bcc Ta: theory against experiment

Shear modulus
- calculated, vdW-DF2: 55.2 GPa
- calculated, DFT-PBE: 65.68 GPa
- calculated, B3LYP: 67.5 GPa
- calculated, PET-MAD-S 1.6 (machine-learned potential): 35.75 GPa
- calculated, DFT-HSE06: 65.51 GPa
- calculated, DFT (LDA): 69.72 GPa
- calculated, optB88-vdW: 57.21 GPa
- calculated, AM05: 70.85 GPa
- calculated, MS2: 67.5 GPa
- calculated, HSE06+D3: 81 GPa
- calculated, HSEsol: 73.4 GPa
- calculated, SCAN: 59.89 GPa
- calculated, revPBE+D3: 75.3 GPa
- calculated, CHGNet 0.3.0 (machine-learned potential): 26.91 GPa
- lab: 70 GPa
- lab: 69 GPa (0 K)

Density
- calculated, DFT-PBEsol: 17 g/cm³
- calculated, DFT-r2SCAN: 16.65 g/cm³
- calculated, DFT-PBE: 16.43 g/cm³
- calculated, r2SCAN+D4: 16.71 g/cm³
- calculated, r2SCAN+rVV10: 16.8 g/cm³
- calculated, DFT (LDA): 17.37 g/cm³
- lab: 16.7 g/cm³ (bcc, 293 K)
- lab: 16.65 g/cm³ (initial density of shock-compression samples)
- lab: 16.68 g/cm³ (bcc)

C44
- calculated, SCAN: 58.11 GPa
- calculated, EAM (force field): 82.33 GPa
- calculated, revPBE: 75.3 GPa
- calculated, rVV10: 83 GPa
- calculated, optB88-vdW: 64.8 GPa
- calculated, PET-MAD-S 1.6 (machine-learned potential): 48.48 GPa
- calculated, optB86b-vdW: 72.6 GPa
- calculated, SevenNet-l3i5 (machine-learned potential): 17.43 GPa
- calculated, RPBE: 75.3 GPa
- calculated, DFT-r2SCAN: 76.7 GPa
- calculated, DFT-PBEsol: 77.15 GPa
- calculated, DFT-PBE: 76.94 GPa
- calculated, DFT-HSE06: 79.57 GPa
- calculated, DFT (LDA): 72.98 GPa
- lab: 81.8 GPa (bcc, single crystal, 300 K, adiabatic)
- lab: 82.55 GPa (cubic, single crystal, 298 K)
- lab: 82.5 GPa (bcc, 298 K)
- lab: 82 GPa (single crystal, 300 K)

C11
- calculated, MS2: 284 GPa
- calculated, MACE-MPA-0 (machine-learned potential): 240.6 GPa
- calculated, rVV10: 260 GPa
- calculated, rSCAN: 271.1 GPa
- calculated, HSEsol: 294 GPa
- calculated, RPBE: 253 GPa
- calculated, DFT-r2SCAN: 274.2 GPa
- calculated, DFT (LDA): 305.2 GPa
- calculated, PBE+D3: 284 GPa
- calculated, PET-OMat-S (machine-learned potential): 226.2 GPa
- calculated, DFT-PBEsol: 288.2 GPa
- calculated, DFT-PBE: 265.6 GPa
- calculated, DFT-HSE06: 268.5 GPa
- calculated, BEEF-vdW: 259 GPa
- lab: 267 GPa (single crystal, 300 K)
- lab: 260.9 GPa (single crystal, 300 K, adiabatic)
- lab: 266.8 GPa (bcc, single crystal, 300 K)

Lattice constant a
- calculated, LAK: 3.356 Å
- calculated, PBE0: 3.31 Å
- calculated, DFT-PBEsol: 3.282 Å
- calculated, DFT-HSE06: 3.306 Å
- calculated, B3LYP: 3.331 Å
- calculated, AM05: 3.277 Å
- calculated, DFT (LDA): 3.253 Å
- calculated, r2SCAN+rVV10: 3.295 Å
- calculated, MS2: 3.276 Å
- calculated, r2SCAN+D3: 3.29 Å
- calculated, vdW-DF3-opt2: 3.294 Å
- calculated, DFT-r2SCAN: 3.308 Å
- calculated, RPBE: 3.339 Å
- calculated, DFT-PBE: 3.319 Å
- lab: 3.303 Å (bcc, 85 K, powder X-ray diffraction)
- lab: 3.31 Å (bcc)
- lab: 3.304 Å (X-ray powder diffraction)

Entropy at 300 K
- calculated, DFT-PBE: 41.97 J/(K mol Ta)
- calculated, PET-OMAD-S (machine-learned potential): 43.29 J/(K mol Ta)
- calculated, DFT-PBEsol: 41.24 J/(K mol Ta)
- lab: 42 J/(mol K) (standard entropy, 298 K)
- lab: 41.45 J/(mol K) (standard entropy, bcc, 298 K)
- lab: 41.5 J/(mol K) (standard entropy, 298.15 K, evaluated compilation)
- lab: 41.53 J/(mol K) (standard entropy, 298 K)

Grüneisen parameter at 300 K
- calculated, DFT-r2SCAN: 1.69
- calculated, PET-OMAD-S (machine-learned potential): 1.829
- calculated, DFT-PBEsol: 1.763
- calculated, DFT-PBE: 1.827
- lab: 1.75 (bcc)

Lattice thermal conductivity at 300 K
- calculated, DFT-r2SCAN: 93 W/(m K)
- lab: 54.4 W/(m K) (thermal conductivity, bcc, 293 K)
- lab: 0.54 W/(cm K), or 54 W/(m K) (thermal conductivity, bcc (α))
- lab: 0.575 W/(cm K), or 57.5 W/(m K) (thermal conductivity, bcc, 298 K)
- lab: 54.5 W/(m K) (thermal conductivity, 293 K)

Debye temperature
- calculated, PET-OMat-S (machine-learned potential): 185.4 K
- calculated, DFT-PBEsol: 261.4 K
- calculated, DFT-r2SCAN: 255.5 K
- calculated, r2SCANh: 263 K
- calculated, PET-MAD-S 1.6 (machine-learned potential): 187.9 K
- calculated, TPSS: 274.3 K
- calculated, DFT-PBE: 254 K
- calculated, rVV10: 255 K
- calculated, SCAN: 231 K
- calculated, DFT (LDA): 259.3 K
- calculated, optB88-vdW: 237.4 K
- calculated, LAK: 250.4 K
- calculated, MS2: 256 K
- calculated, DFT-HSE06: 253.3 K
- lab: 230 K (calorimetric, low temperature)

C12
- calculated, DFT-HSE06: 169 GPa
- calculated, rSCAN: 168.5 GPa
- calculated, DFT (LDA): 176.5 GPa
- calculated, MACE-MPA-0 (machine-learned potential): 183.9 GPa
- calculated, optB88-vdW: 163.9 GPa
- calculated, r2SCAN+D3: 171 GPa
- calculated, revTPSS: 169.4 GPa
- calculated, DFT-PBE: 161 GPa
- calculated, LAK: 166 GPa
- calculated, PBE+D3(BJ)-ATM+SOC: 165.9 GPa
- calculated, DFT-r2SCAN: 166.9 GPa
- calculated, DFT-PBEsol: 168.9 GPa
- calculated, AM05: 170.4 GPa
- calculated, revPBE+D3: 170 GPa
- lab: 161 GPa (single crystal, 300 K)
- lab: 157.4 GPa (single crystal, 300 K)